DFT results

DFT (PBEsol) gives niobium diarsenide (NbAs2) [C2/m, monoclinic] (+0.5% (001) biaxial strain) (remark: without LO-TO splitting) a highest phonon wavenumber at q = 0 (without LO–TO splitting) of 291 cm⁻¹. As measured, unstrained NbAs2 (monoclinic, C2/m) has a highest zone-centre phonon of 300 cm⁻¹ (single crystal, 10 K, polarized Raman scattering).
r²SCAN+U predicts that Li2MnP2O7 [P2_1/c, monoclinic] (remark: without LO-TO splitting) has a highest phonon wavenumber at q = 0 (without LO–TO splitting) of 1204 cm⁻¹.